FrAgUSe3 (space group Cmcm) / r2SCAN+rVV10 / enthalpy of formation -1.28 eV per atom
cotunnite-type BaBr$_2$ / r²SCAN / enthalpy of formation -2.55 eV per atom [experimental value: formation enthalpy = -758 kJ/mol, or -2.62 eV/atom (298 K)]
La2MgAg3 (space group P-3m1) / r²SCAN / enthalpy of formation -0.24 eV per atom
La$_2$Pu$_2$O$_7$ (space group Fd$\bar{3}$m, #227) / r²SCAN / enthalpy of formation -3.61 eV per atom
AgCu$_2$Ga$_5$ (space group Cm, #8) / GGA-PBEsol / enthalpy of formation -0.02 eV per atom
CaRu$_2$BGe$_2$ (space group P4/mmm, #123) / DFT-LDA (remark: doubtful: it includes the strain energy of another functional's geometry) / enthalpy of formation -0.47 eV per atom
Nb4Au (space group Fmmm) / r²SCAN / enthalpy of formation -0.08 eV per atom
Mo$_2$ReAl (space group Fm$\bar{3}$m, #225) / r²SCAN / enthalpy of formation -0.03 eV per atom
Ag$_2$Ni$_3$Mn$_3$FePt(AsO$_4$)$_2$(PO$_4$)$_4$ (space group P2, #3) / r2SCAN+U / enthalpy of formation -1.82 eV per atom
Fe$_6$Co$_2$PtNi (space group P4mm, #99) / mBEEF (remark: doubtful: it includes the strain energy of another functional's geometry) / enthalpy of formation -0.19 eV per atom
HfTi3Bi2P2 (space group P3m1) / HSE (remark: doubtful: it includes the strain energy of another functional's geometry) / enthalpy of formation -0.87 eV per atom
LaScAl$_2$O$_6$ (space group P4/mmm, #123), superlattice with a 1 + 1 repeat / GGA-PBEsol / enthalpy of formation -3.21 eV per atom
ScNb$_2$B$_4$ (space group Immm, #71) / GGA-PBEsol / enthalpy of formation -0.87 eV per atom
Ga2Al2PN3 (space group R3m) / DFT-LDA / enthalpy of formation -0.90 eV per atom
TiV$_2$TaC$_4$ (space group P2/m, #10) / RPA@r2SCAN / enthalpy of formation -0.66 eV per atom
Ag$_2$InSe$_2$S (space group Cc, #9) / SCAN+rVV10 (remark: doubtful: it includes the strain energy of another functional's geometry) / enthalpy of formation -0.28 eV per atom
LaHfPt$_2$Al (space group I$\bar{4}$m2, #119) / r²SCAN / enthalpy of formation -1.12 eV per atom
Ni3GeH (space group Pm-3m) / r2SCAN+rVV10 / enthalpy of formation -0.20 eV per atom
orthorhombic GeS$_2$ / BEEF-vdW, with its ensemble's spread / enthalpy of formation -0.34 eV per atom [experimental value: GeS2 (P21/c): formation enthalpy = -125 kJ/mol (at 298 K, by fluorine bomb calorimetry)]
Cs4Y3UTe8 (space group R-3m) / r2SCAN+rVV10 / enthalpy of formation -1.57 eV per atom
TiIr$_2$ (space group C2/m, #12) / r²SCAN / enthalpy of formation -0.81 eV per atom
CaHI (space group P4/nmm, #129) / r2SCAN+rVV10 / enthalpy of formation -1.31 eV per atom
C10H12IN5O3 (space group P21) / r2SCAN+rVV10 / enthalpy of formation -0.20 eV per atom
Ac2Cu2O5 (space group Pbam) / r2SCAN+U / enthalpy of formation -2.44 eV per atom